DFT results

Calculations on Ta₄C₂AsP (P6̄m2, No. 187) with DFT (r2SCAN) yield an E_hull of 14 meV per atom, an atomization energy per atom of 7.41 eV atom⁻¹, a DOS at the Fermi level of 0.30 per eV per atom, a γ_bare of 5.60 mJ/(mol K²), a D_calc of 12.81 g/cm³ and an E_form (SOC) of -0.744 eV atom⁻¹.
Calculations on Ga₂NiEr (Cmcm, No. 63) with DFT (r2SCAN) yield a vibrational contribution to the entropy at 50 K of 14.4 J/(mol K), a vibrational contribution to the entropy at 100 K of 49.6 J/(mol K), a vibrational contribution to the entropy at 200 K of 105.2 J/(mol K), a vibrational contribution to the entropy at 298 K of 142.4 J/(mol K), a vibrational contribution to the entropy at 600 K of 210.4 J/(mol K) and a vibrational contribution to the entropy at 1000 K of 260.8 J/(mol K).
Calculations on Np₂TlF₈ (C2/m, No. 12) with r2SCAN+U yield an E_hull of 30 meV per atom, a DOS at the Fermi level of 0.76 per eV per atom, a γ_bare of 19.8 mJ/(mol K²), a D_calc of 7.89 g/cm³ and a density of states at the Fermi level with spin-orbit coupling of 0.80 per eV per atom.
Calculations on Ag₂BF₆ (Pmc2₁, No. 26) with DFT (r2SCAN) yield an E_hull of 38 meV per atom, an atomization energy per atom of 4.00 eV atom⁻¹, a DOS at the Fermi level of 0.22 per eV per atom, a γ_bare of 4.59 mJ/(mol K²) and a D_calc of 4.25 g/cm³.
Calculations on Al₃Zn₄AgBa₂ (P4̄m2, No. 115) with DFT (r2SCAN) yield an E_hull of 59 meV per atom, an atomization energy per atom of 2.59 eV atom⁻¹, a DOS at the Fermi level of 0.40 per eV per atom, a γ_bare of 9.5 mJ/(mol K²) and a D_calc of 5.29 g/cm³.
Calculations on Mo₄V (R3̄m, No. 166) with DFT (r2SCAN) yield an E_hull of 1 meV per atom, an atomization energy per atom of 5.53 eV atom⁻¹, a DOS at the Fermi level of 0.49 per eV per atom, a γ_bare of 5.75 mJ/(mol K²) and a D_calc of 9.54 g/cm³.
Calculations on Zn₅Ni₃ (Cmmm, No. 65) with DFT (r2SCAN) yield an E_hull of 33 meV per atom, an atomization energy per atom of 2.86 eV atom⁻¹, a DOS at the Fermi level of 0.41 per eV per atom, a γ_bare of 7.76 mJ/(mol K²) and a D_calc of 8.63 g/cm³.
With DFT (r2SCAN), we obtain for TaBi₆O₁₂ (R3̄, No. 148) an E_hull of 48 meV per atom, an atomization energy per atom of 4.51 eV atom⁻¹, a DOS at the Fermi level of 0.49 per eV per atom, a γ_bare of 22.0 mJ/(mol K²), a D_calc of 9.27 g/cm³ and an E_form (SOC) of -1.429 eV atom⁻¹.
Calculations on RuScP (P6̄2m, No. 189) with r2SCAN, harmonic yield a ratio of the frequencies just above and just below the lowest phonon gap in r2SCAN (1 for a gapless spectrum) of 1, a r2SCAN-calculated energy of zero-point motion of 44.1 meV per atom and a r2SCAN vibrational entropy at 298 K of 77.1 J/(mol K).
Calculations on AuRh₅Ti₂ (Pbam, No. 55) with DFT (r2SCAN) yield an E_hull of 0.0 meV per atom, an atomization energy per atom of 5.64 eV atom⁻¹, a DOS at the Fermi level of 0.65 per eV per atom, a γ_bare of 12.32 mJ/(mol K²), a D_calc of 11.68 g/cm³ and an E_form (SOC) of -0.648 eV atom⁻¹.
With DFT (r2SCAN), we obtain for Ni3Sn2 with Au on 6 of 12 Ni sites and Zn on 2 of 8 Sn sites (remark: it fails the test of stability) a relative formation volume ΔVf/V_elements of -6.04 %, a formation enthalpy of -0.166 eV/atom and an energy relative to competing phases of 0.058 eV/atom.
With PBEsol+DMFT, we obtain for Rh₈Mo (I4/mmm, No. 139) (under biaxial strain of -2% in the (001) plane) an electronic specific heat coefficient of 27.918 mJ/(mol K²).
Calculations on Zn₂V₃TiC₂ (P3m1, No. 156) with DFT (r2SCAN) yield an E_hull of 45 meV per atom, an atomization energy per atom of 5.07 eV atom⁻¹, a DOS at the Fermi level of 0.65 per eV per atom, a γ_bare of 12.24 mJ/(mol K²) and a D_calc of 6.03 g/cm³.
Calculations on AgZnAl14 (Amm2) with DFT (r2SCAN) yield an E_hull of 36 meV per atom, an atomization energy per atom of 3.39 eV atom⁻¹, a DOS at the Fermi level of 0.36 per eV per atom, a γ_bare of 13.4 mJ/(mol K²) and a D_calc of 3.58 g/cm³.
With PBEsol+DMFT, we obtain for CoPdO₂ delafossite (-1% strain applied along the [0001] axis) an electronic specific heat coefficient of 1.388 mJ/(mol K²). Experiment gives unstrained CoPdO2 (R-3m) a Sommerfeld coefficient of 1.28 mJ/(mol K²).
Calculations on GaSr₄Ge₃ (Pmm2, No. 25) with DFT (r2SCAN) yield an E_hull of 9 meV per atom, an atomization energy per atom of 3.40 eV atom⁻¹, a DOS at the Fermi level of 0.25 per eV per atom, a γ_bare of 4.80 mJ/(mol K²) and a D_calc of 4.51 g/cm³.
Calculations on Au₃P₁₁ (Cm, No. 8) with DFT (r2SCAN) yield a heat capacity at 50 K and constant volume of 84 J/(mol K), a heat capacity at 100 K and constant volume of 155 J/(mol K), a heat capacity at 200 K and constant volume of 255 J/(mol K), a heat capacity at 298 K and constant volume of 298 J/(mol K), a heat capacity at 600 K and constant volume of 335 J/(mol K) and a heat capacity at 1000 K and constant volume of 344 J/(mol K).
With r2SCAN+rVV10, we obtain for BaB₂Se₄ (Cc, No. 9) a heat capacity at 50 K and constant volume of 57.4 J/(mol K), a heat capacity at 100 K and constant volume of 95.2 J/(mol K), a heat capacity at 200 K and constant volume of 128.1 J/(mol K), a heat capacity at 298 K and constant volume of 145.6 J/(mol K), a heat capacity at 600 K and constant volume of 165.2 J/(mol K) and a heat capacity at 1000 K and constant volume of 170.8 J/(mol K).
With PBEsol+DMFT, we obtain for Pt₂Ti₂Ca (I4/mmm, No. 139) an electronic specific heat coefficient of 8.550 mJ/(mol K²).
With PBEsol+DMFT, we obtain for CoMnN₂ (I4̄2d, No. 122) an electronic specific heat coefficient of 12.720 mJ/(mol K²).
Calculations on MoCrV₁₀ (C2/m, No. 12) with PBEsol+DMFT yield an electronic specific heat coefficient of 58.00 mJ/(mol K²).
Calculations on SnZn₃Pd₄Ba₂ (P4̄m2, No. 115) with DFT (r2SCAN) yield an E_hull of 108 meV per atom, an atomization energy per atom of 3.39 eV atom⁻¹, a DOS at the Fermi level of 0.50 per eV per atom, a γ_bare of 11.9 mJ/(mol K²), a D_calc of 7.72 g/cm³ and an E_form (SOC) of -0.571 eV atom⁻¹.
With DFT (r2SCAN), we obtain for Al₃Rh₂La (Cmcm, No. 63) an E_hull of 28 meV per atom, an atomization energy per atom of 5.18 eV atom⁻¹, a DOS at the Fermi level of 0.45 per eV per atom, a γ_bare of 6.42 mJ/(mol K²) and a D_calc of 6.39 g/cm³.
Calculations on paramontroseite VO2 (Pnma) with PBEsol+DMFT yield an electronic specific heat coefficient of 27.723 mJ/(mol K²).